Computed values

SrMgAl2Ge2 (space group P-3m1)
functional: r²SCAN
ω_p: 5.70 eV
Fermi velocity v_F (rms): 9.74 ×10⁵ m/s
ρ·λ: 16.4 ×10⁻¹⁶ Ω m²
minimum plasma frequency: 2.49 eV
plasma frequency along the direction where it is highest: 6.76 eV
ρλ along the most favorable axis: 12.2 ×10⁻¹⁶ Ω m²

TiNb6Rh2 (space group C2/m, no. 12)
functional: r²SCAN
ω_p: 4.11 eV
Fermi velocity v_F (rms): 4.26 ×10⁵ m/s
ρ·λ: 13.8 ×10⁻¹⁶ Ω m²
minimum plasma frequency: 3.78 eV
plasma frequency along the direction where it is highest: 4.38 eV
ρλ along the most favorable axis: 12.1 ×10⁻¹⁶ Ω m²

NdNiGa (space group Pnma, no. 62)
functional: r²SCAN
ω_p: 2.72 eV
Fermi velocity v_F (rms): 2.96 ×10⁵ m/s
ρ·λ: 21.3 ×10⁻¹⁶ Ω m²
minimum plasma frequency: 2.66 eV
plasma frequency along the direction where it is highest: 2.79 eV
ρλ along the most favorable axis: 20.4 ×10⁻¹⁶ Ω m²

MgPd4Cu3 (space group P4/mmm, no. 123)
functional: r²SCAN
ω_p: 5.74 eV
Fermi velocity v_F (rms): 8.85 ×10⁵ m/s
ρ·λ: 13.4 ×10⁻¹⁶ Ω m²
minimum plasma frequency: 5.56 eV
plasma frequency along the direction where it is highest: 5.83 eV
ρλ along the most favorable axis: 13.1 ×10⁻¹⁶ Ω m²

LaNiAlN (space group P4/nmm, no. 129)
functional: r²SCAN
ω_p: 4.02 eV
Fermi velocity v_F (rms): 5.24 ×10⁵ m/s
ρ·λ: 16.7 ×10⁻¹⁶ Ω m²
minimum plasma frequency: 3.91 eV
plasma frequency along the direction where it is highest: 4.07 eV
ρλ along the most favorable axis: 16.4 ×10⁻¹⁶ Ω m²

Pd2Zn2In (space group P4/mbm, no. 127)
functional: r²SCAN
ω_p: 6.13 eV
Fermi velocity v_F (rms): 8.48 ×10⁵ m/s
ρ·λ: 12.5 ×10⁻¹⁶ Ω m²
minimum plasma frequency: 5.46 eV
plasma frequency along the direction where it is highest: 6.44 eV
ρλ along the most favorable axis: 12.4 ×10⁻¹⁶ Ω m²

Sr2Zn4In3Al (space group P-4m2, no. 115)
functional: r²SCAN
ω_p: 5.55 eV
Fermi velocity v_F (rms): 8.83 ×10⁵ m/s
ρ·λ: 14.6 ×10⁻¹⁶ Ω m²
minimum plasma frequency: 5.04 eV
plasma frequency along the direction where it is highest: 5.78 eV
ρλ along the most favorable axis: 13.2 ×10⁻¹⁶ Ω m²

LaAgZnAl2 (space group I-4m2, no. 119)
functional: r²SCAN
ω_p: 5.36 eV
Fermi velocity v_F (rms): 7.83 ×10⁵ m/s
ρ·λ: 13.9 ×10⁻¹⁶ Ω m²
minimum plasma frequency: 5.10 eV
plasma frequency along the direction where it is highest: 5.85 eV
ρλ along the most favorable axis: 11.6 ×10⁻¹⁶ Ω m²

Mg2InBi (space group P4/mmm, no. 123)
functional: r²SCAN+rVV10
ω_p: 7.54 eV
Fermi velocity v_F (rms): 13.4 ×10⁵ m/s
ρ·λ: 12.0 ×10⁻¹⁶ Ω m²
minimum plasma frequency: 7.39 eV
plasma frequency along the direction where it is highest: 7.61 eV
ρλ along the most favorable axis: 12.0 ×10⁻¹⁶ Ω m²

Sc8Ga2Al (space group Immm, no. 71)
functional: r²SCAN
ω_p: 1.26 eV
Fermi velocity v_F (rms): 1.50 ×10⁵ m/s
ρ·λ: 51.6 ×10⁻¹⁶ Ω m²
minimum plasma frequency: 1.03 eV
plasma frequency along the direction where it is highest: 1.38 eV
ρλ along the most favorable axis: 41.8 ×10⁻¹⁶ Ω m²

ScZrRuPd (space group F-43m)
functional: r²SCAN
ω_p: 5.33 eV
Fermi velocity v_F (rms): 5.28 ×10⁵ m/s
ρ·λ: 9.55 ×10⁻¹⁶ Ω m²

TbPuPBr2 (space group P3m1, no. 156)
functional: r²SCAN+rVV10
ω_p: 1.68 eV
Fermi velocity v_F (rms): 3.13 ×10⁵ m/s
ρ·λ: 65.2 ×10⁻¹⁶ Ω m²
minimum plasma frequency: 0.35 eV
plasma frequency along the direction where it is highest: 2.04 eV
ρλ along the most favorable axis: 44.1 ×10⁻¹⁶ Ω m²

Y3As2S (space group P-3m1, no. 164)
functional: r²SCAN
ω_p: 4.33 eV
Fermi velocity v_F (rms): 8.27 ×10⁵ m/s
ρ·λ: 21.9 ×10⁻¹⁶ Ω m²
minimum plasma frequency: 4.18 eV
plasma frequency along the direction where it is highest: 4.41 eV
ρλ along the most favorable axis: 21.1 ×10⁻¹⁶ Ω m²

In (space group I41/acd)
functional: r²SCAN
ω_p: 7.55 eV
Fermi velocity v_F (rms): 11.7 ×10⁵ m/s
ρ·λ: 10.7 ×10⁻¹⁶ Ω m²
minimum plasma frequency: 7.51 eV
plasma frequency along the direction where it is highest: 7.64 eV
ρλ along the most favorable axis: 10.5 ×10⁻¹⁶ Ω m²
experiment: In (I4/mmm): plasma energy 10.9 eV (unrestricted Drude plus two-Lorentz fit)

YPtB4 (space group I4/mmm, no. 139)
functional: r²SCAN
ω_p: 2.65 eV
Fermi velocity v_F (rms): 4.20 ×10⁵ m/s
ρ·λ: 31.2 ×10⁻¹⁶ Ω m²
minimum plasma frequency: 2.48 eV
plasma frequency along the direction where it is highest: 2.95 eV
ρλ along the most favorable axis: 25.9 ×10⁻¹⁶ Ω m²

Bi2NiSbO8 (space group Cmmm, no. 65)
functional: r²SCAN+U
ω_p: 2.35 eV
Fermi velocity v_F (rms): 4.61 ×10⁵ m/s
ρ·λ: 42.8 ×10⁻¹⁶ Ω m²
minimum plasma frequency: 1.38 eV
plasma frequency along the direction where it is highest: 3.24 eV
ρλ along the most favorable axis: 22.0 ×10⁻¹⁶ Ω m²

La8Ti (space group I4/mmm, no. 139)
functional: r²SCAN
ω_p: 3.05 eV
Fermi velocity v_F (rms): 3.10 ×10⁵ m/s
ρ·λ: 17.9 ×10⁻¹⁶ Ω m²
minimum plasma frequency: 2.88 eV
plasma frequency along the direction where it is highest: 3.36 eV
ρλ along the most favorable axis: 14.2 ×10⁻¹⁶ Ω m²

hcp Eu (space group P63/mmc)
functional: r²SCAN
ω_p: 1.63 eV
Fermi velocity v_F (rms): 1.78 ×10⁵ m/s
ρ·λ: 38.4 ×10⁻¹⁶ Ω m²
minimum plasma frequency: 1.29 eV
plasma frequency along the direction where it is highest: 1.78 eV
ρλ along the most favorable axis: 35.4 ×10⁻¹⁶ Ω m²

Ca2MgZn4Al3 (space group P-4m2, no. 115)
functional: r²SCAN
ω_p: 5.79 eV
Fermi velocity v_F (rms): 7.92 ×10⁵ m/s
ρ·λ: 12.0 ×10⁻¹⁶ Ω m²
minimum plasma frequency: 5.65 eV
plasma frequency along the direction where it is highest: 5.86 eV
ρλ along the most favorable axis: 11.3 ×10⁻¹⁶ Ω m²

Ti2NiCu (space group Pmm2, no. 25)
functional: r²SCAN
ω_p: 3.09 eV
Fermi velocity v_F (rms): 3.12 ×10⁵ m/s
ρ·λ: 17.0 ×10⁻¹⁶ Ω m²
minimum plasma frequency: 1.79 eV
plasma frequency along the direction where it is highest: 4.70 eV
ρλ along the most favorable axis: 7.59 ×10⁻¹⁶ Ω m²

Ta32N3 (space group P2/m, no. 10)
functional: r²SCAN
ω_p: 4.30 eV
Fermi velocity v_F (rms): 3.75 ×10⁵ m/s
ρ·λ: 10.5 ×10⁻¹⁶ Ω m²
minimum plasma frequency: 2.79 eV
plasma frequency along the direction where it is highest: 6.28 eV
ρλ along the most favorable axis: 5.10 ×10⁻¹⁶ Ω m²

EuAg2InS4 (space group I-42m, no. 121)
functional: r²SCAN
ω_p: 2.10 eV
Fermi velocity v_F (rms): 1.95 ×10⁵ m/s
ρ·λ: 37.1 ×10⁻¹⁶ Ω m²
minimum plasma frequency: 0.72 eV
plasma frequency along the direction where it is highest: 2.52 eV
ρλ along the most favorable axis: 27.6 ×10⁻¹⁶ Ω m²

BaAu4Ga2Al (space group R-3m, no. 166)
functional: r²SCAN
ω_p: 5.37 eV
Fermi velocity v_F (rms): 9.11 ×10⁵ m/s
ρ·λ: 16.5 ×10⁻¹⁶ Ω m²
minimum plasma frequency: 2.29 eV
plasma frequency along the direction where it is highest: 6.38 eV
ρλ along the most favorable axis: 12.1 ×10⁻¹⁶ Ω m²

SrYGa2 (space group P4/mmm, no. 123)
functional: r²SCAN
ω_p: 4.45 eV
Fermi velocity v_F (rms): 6.61 ×10⁵ m/s
ρ·λ: 17.4 ×10⁻¹⁶ Ω m²
minimum plasma frequency: 3.39 eV
plasma frequency along the direction where it is highest: 4.90 eV
ρλ along the most favorable axis: 14.4 ×10⁻¹⁶ Ω m²

SrAg6Au6 (space group Immm, no. 71)
functional: r²SCAN
ω_p: 5.51 eV
Fermi velocity v_F (rms): 9.32 ×10⁵ m/s
ρ·λ: 16.0 ×10⁻¹⁶ Ω m²
minimum plasma frequency: 5.21 eV
plasma frequency along the direction where it is highest: 5.86 eV
ρλ along the most favorable axis: 14.4 ×10⁻¹⁶ Ω m²

Sc3Ru2Ge (space group P4/mmm, no. 123)
functional: r²SCAN
ω_p: 4.78 eV
Fermi velocity v_F (rms): 6.46 ×10⁵ m/s
ρ·λ: 14.6 ×10⁻¹⁶ Ω m²
minimum plasma frequency: 3.13 eV
plasma frequency along the direction where it is highest: 5.43 eV
ρλ along the most favorable axis: 11.5 ×10⁻¹⁶ Ω m²

Ta3Ru (space group P4/mmm)
functional: r²SCAN
ω_p: 5.30 eV
Fermi velocity v_F (rms): 7.26 ×10⁵ m/s
ρ·λ: 13.6 ×10⁻¹⁶ Ω m²
minimum plasma frequency: 4.31 eV
plasma frequency along the direction where it is highest: 5.73 eV
ρλ along the most favorable axis: 11.7 ×10⁻¹⁶ Ω m²

Nb5VSn2 (space group P-4m2)
functional: r²SCAN
ω_p: 2.04 eV
Fermi velocity v_F (rms): 1.77 ×10⁵ m/s
ρ·λ: 24.0 ×10⁻¹⁶ Ω m²
minimum plasma frequency: 2.02 eV
plasma frequency along the direction where it is highest: 2.06 eV
ρλ along the most favorable axis: 24.0 ×10⁻¹⁶ Ω m²

CaRuRhGe2 (space group I-4m2, no. 119)
functional: r²SCAN
ω_p: 3.87 eV
Fermi velocity v_F (rms): 4.70 ×10⁵ m/s
ρ·λ: 16.3 ×10⁻¹⁶ Ω m²
minimum plasma frequency: 3.50 eV
plasma frequency along the direction where it is highest: 4.53 eV
ρλ along the most favorable axis: 11.9 ×10⁻¹⁶ Ω m²

EuSeO4 (space group Cmcm, no. 63)
functional: r²SCAN
ω_p: 0.70 eV
Fermi velocity v_F (rms): 1.19 ×10⁵ m/s
ρ·λ: 242 ×10⁻¹⁶ Ω m²
minimum plasma frequency: 0.69 eV
plasma frequency along the direction where it is highest: 0.71 eV
ρλ along the most favorable axis: 239 ×10⁻¹⁶ Ω m²

Mg3Ni4Al (space group P4/mmm)
functional: r²SCAN
ω_p: 5.08 eV
Fermi velocity v_F (rms): 5.78 ×10⁵ m/s
ρ·λ: 12.1 ×10⁻¹⁶ Ω m²
minimum plasma frequency: 4.93 eV
plasma frequency along the direction where it is highest: 5.39 eV
ρλ along the most favorable axis: 11.8 ×10⁻¹⁶ Ω m²

La8CoRh2Pd (space group P2/m, no. 10)
functional: r²SCAN
ω_p: 2.20 eV
Fermi velocity v_F (rms): 2.58 ×10⁵ m/s
ρ·λ: 29.4 ×10⁻¹⁶ Ω m²
minimum plasma frequency: 1.98 eV
plasma frequency along the direction where it is highest: 2.57 eV
ρλ along the most favorable axis: 22.8 ×10⁻¹⁶ Ω m²